rock salt mercury oxide in Fm-3m, no. 225 (at 4 GPa) was studied in MS1, where its V/N equals 14 Å³ per atom. In the lab, HgO (Imm2) at ambient pressure shows a volume of 16.13 Å³/atom (diffraction).
Within r2SCAN, the nickel aluminum zirconium nitride NiAl2ZrN4 in P3m1, no. 156 is found to have a V/N of 11 Å³ per atom.
Within r2SCAN, the Re-Al compound Re4Al11 in P-1, no. 2 is found to have a V/N of 15 Å³ per atom.
the Mg-Au-Al compound Mg2AuAl3 in P63/mmc, no. 194 was studied in r2SCAN, where its V/N equals 18 Å³ per atom.